Calculated properties

| Compound | Space group | Case | observed | Method | Remark | Result |
|---|---|---|---|---|---|---|
| orthorhombic Zn$_2$TaN$_3$ | Cmc2$_1$ | - | Zn2TaN3 (alloy, P63mc): band gap = 2.4 eV (film, UV-Vis absorption) | DD-r2SCANH with spin-orbit coupling | - | calculated band gap 3.7 eV |
| tetragonal YNi$_2$GeSb | I4mm | - | - | PBEsol | - | volume 17 Å³ per atom |
| rhombohedral MnCr$_2$SnO$_6$ | R3 | - | - | r2SCAN+U | - | energy above hull 81 meV/atom; density 5.78 g/cm³; formation energy with spin-orbit coupling -2.143 eV/atom |
| triclinic Pd$_2$CrO$_6$ | P-1 | - | - | r2SCAN+rVV10 | - | elastic constant (C24) 55.9 GPa; elastic constant (C25) 1.5 GPa; elastic constant (C26) 0.4 GPa; elastic constant (C34) 78.9 GPa; elastic constant (C35) 1.5 GPa; elastic constant (C36) 2.6 GPa |
| 4H-SiC | - | defect pair of B incorporated on the C sublattice and a Si-on-C antisite defect | - | r²SCAN | - | binding energy (positive if they attract) (B_C(0) + Si_C(+1) → B_C–Si_C(+1)) 1.28 eV; binding energy (positive if they attract) (B_C(0) + Si_C(0) → B_C–Si_C(0)) 0.74 eV; binding energy (positive if they attract) (B_C(-1) + Si_C(0) → B_C–Si_C(-1)) 0.04 eV |
| yavapaiite-type SrGeP$_2$O$_8$ | C2/m | Ga incorporated on the Ge sublattice, 1 out of 4 | - | HSE06 | doubtful: it includes the strain energy of another functional's geometry | substitution energy 2.1 eV |
| triclinic C$_{14}$H$_{12}$N$_6$S$_2$ | P-1 | - | - | r2SCAN+rVV10 | - | mean electron effective mass 18.00 electron masses |
| amorphous Si2N2O | - | Fe on Si's site, mean over sites, Fermi level at the valence band's top, against bcc Fe and Si | - | r²SCAN | the same calculation in HSE06 failed its lab check in oxides; a learned potential made the glass | formation energy (charge +1) 4.88 eV; formation energy (charge 0) 4.68 eV; formation energy (charge -1) 5.40 eV; formation energy (charge -2) 8.10 eV |
| orthorhombic Ag$_2$O$_3$ | Fdd2 | native Ag interstitial | - | HSE06 | - | transition level above valence band (+2/+1) 1.06 eV; transition level below conduction band (+2/+1) 0.69 eV |
| tetragonal Al$_2$SbAs | I-42d | - | - | r2SCAN+rVV10 | - | lattice thermal conductivity in its best direction at 300 K by the Boltzmann equation in r2SCAN 42.50 W/(m K) |
| monoclinic Mn$_4$SnO$_8$ | C2/m | - | - | r2SCAN+U | - | energy above hull 92 meV/atom; density 4.87 g/cm³; formation energy with spin-orbit coupling -1.912 eV/atom |
| monoclinic Hf$_2$TaS$_2$Se$_4$ | Cm | - | - | LDA | doubtful: it includes the strain energy of another functional's geometry | formation energy -1.3 eV per atom |
| B3 AlSb(111)B on top of hexagonal MoSe$_2$(0001) | - | - | - | r2SCAN+rVV10 | - | work of separation 0.256 J/m²; shortest distance across 3.69 Å; interface dipole 0.140 eV |
| triclinic C$_{16}$H$_{12}$Cl$_2$O$_4$ | P-1 | - | - | r2SCAN+rVV10 | - | electrons per atom (filled shells, C 2p) 2.7; band centre from the valence band top (filled shells, C 2p) -4.58 eV; electrons per atom (filled shells, H 1s) 0.7; band centre from the valence band top (filled shells, H 1s) -5.27 eV; electrons per atom (filled shells, O 2p) 4.5; band centre from the valence band top (filled shells, O 2p) -3.51 eV |
| orthorhombic VNi$_4$Ru | Cmcm | - | - | r²SCAN | - | colour CIELAB (L*) 87; colour CIELAB (a*) -1; colour CIELAB (b*) 2; colour CIELAB (C*) 2 |
| orthorhombic Y$_2$ScMg | Cmmm | - | - | r²SCAN | - | formation energy 0.0 eV per atom |
| orthorhombic CuMgF$_4$ | Cmmm | - | - | r2SCAN+U | - | largest atomic moment 0.83 μB; magnetisation 0.00 T; lead of parallel spins over the best other order -2 meV per magnetic atom |
| monoclinic Y$_2$Ag$_2$Te$_3$Se | Cm | - | - | r2SCAN and r2SCAN+rVV10 | - | electronic permittivity 9.41; ionic permittivity 8.24; refractive index 3.07; birefringence 0.134; reflectance below the gap 0.258; electronic polarisability 39.4 Å³ per formula unit |
| Rb2Zn(SO4)2·6H2O | P21/c | - | - | r²SCAN | - | hole mass (along c) 8.6 m_e; hole mass (along b) 30 m_e |
| Pd2Al3 | I4/mmm | - | - | r²SCAN | - | calculated band gap 0.0 eV |
| ZrIr6Al5 | Cmmm | - | - | r²SCAN | - | shear modulus 109 GPa; Young's modulus 284 GPa; Poisson ratio 0.30; density 13.4 g/cm³; hydrostatic bulk modulus 238 GPa; universal anisotropy index 0.51 |
| cubic TaCo$_2$Al | Fm-3m | ε$_{biax}$ = -1.5% in the (001) plane | unstrained TaCo2Al (Fm-3m): ordered moment = 0.75 μB (for Co) | PBEsol | - | density of states within about 0.2 eV of the Fermi level 0.515 states/eV per atom; mean Fermi velocity 2.726 10⁵ m/s; spin polarisation near the Fermi level 10.14 %; largest spin moment on one atom 0.950 μB; energy relative to the unstrained cell 5.770 meV/atom; mean in-plane stress, positive in tension -4.295 GPa |
| monoclinic FePd$_6$ | C2/m | - | - | r²SCAN | - | volume 15 Å³ per atom |
| gamma-SeO$_2$ | - | - | - | r2SCAN+rVV10 and r2SCAN | - | elastic constant (C11) 146 GPa; elastic constant (C12) 13.8 GPa; elastic constant (C13) 8.8 GPa; elastic constant (C22) 54.8 GPa; elastic constant (C23) 22.6 GPa; elastic constant (C33) 31.0 GPa |
| Na-ordered P2-NaCo2O4 | - | - | - | r2SCAN+U | - | nearest neighbours (Co–O) 1.87 Å; nearest neighbours (Na–O) 2.35 Å |
| Am2TiVO6 | C2/m | - | - | HSE06 | - | sizes of the largest moments within atomic spheres (Am) 5.78 μB; sizes of the largest moments within atomic spheres (V) 1.58 μB |
| BaSrCl4 | R-3m | - | - | r2SCAN+D3(BJ)-ATM | - | mean electronic relative permittivity 2.796; long-wavelength refractive index (mean over directions) 1.672; birefringence (extraordinary less ordinary index) 0.001 |
| tetragonal Ba$_2$Pd$_4$Ge$_3$As | P-4m2 | - | - | r²SCAN | - | calculated band gap 0.0 eV |
| melt-quenched amorphous Si–B–Mg–O (19.3 at.% Si, 12.6 at.% B, 5.2 at.% Mg and 62.8 at.% O) | - | - | - | r²SCAN | a learned potential made the glass | static dielectric constant 4.701 |
| hexagonal La$_3$Rh$_2$PdIn$_3$ | P-62m | - | - | r²SCAN | - | plasma frequency 3.25 eV; rms Fermi velocity 4.21 ×10⁵ m/s; resistivity times mean free path 21.2 ×10⁻¹⁶ Ω m²; lowest plasma frequency 2.44 eV; highest plasma frequency 4.46 eV; resistivity times mean free path along best axis 11.9 ×10⁻¹⁶ Ω m² |
| monoclinic FeP$_2$O$_7$ | P2$_1$ | - | - | r2SCAN+U | - | bulk over shear modulus 1.94; longitudinal sound speed 5.94 km/s; transverse sound speed 3.28 km/s; mean sound speed 3.66 km/s; Debye temperature 457 K; minimum lattice thermal conductivity 1.2 W/(m K) |
| m-ZrO$_2$ | - | defect pair of Hf incorporated on the Zr sublattice and a native O interstitial | - | r²SCAN | - | binding energy (positive if they attract) (Hf_Zr(0) + O_i(+2) → Hf_Zr–O_i(+2)) 0.00 eV; binding energy (positive if they attract) (Hf_Zr(0) + O_i(0) → Hf_Zr–O_i(0)) -0.04 eV; binding energy (positive if they attract) (Hf_Zr(0) + O_i(-2) → Hf_Zr–O_i(-2)) 0.00 eV |